Computed values

* carbon [R$\bar{3}$m], at 3 GPa: rev-vdW-DF2 lattice constant a 2.458 Å, lattice constant c 19.35 Å, density 2.363 g/cm³, mean distance to the nearest neighbour 1.419 Å, shortest distance from C to its first shell of neighbours 1.419 Å, longest distance from C to its first shell of neighbours 1.419 Å [expt.: C (phase not stated) at ambient pressure: density = 2.25 g/cm³ (black form)]
* Mo [Im-3m], +3% shear strain between [001] and [110]: r²SCAN density of states within about 0.2 eV of the Fermi level 0.566 states/eV per atom, mean Fermi velocity 8.266 10⁵ m/s, Drude plasma energy (mean over directions) 8.646 eV, resistivity times mean free path, ρλ (mean over directions) 6.257 10⁻¹⁶ Ω m², shear stress 3.295 GPa [expt.: Mo (Im-3m): product of resistivity and mean free path = 7.7 10⁻¹⁶ Ω m² (film, 295 K, by Fuchs' model, Fuchs-Sondheimer fit of resistivity against thickness); unstrained Mo (Im-3m): plasma energy = 7.46 eV (by Drude fit to optical constants)]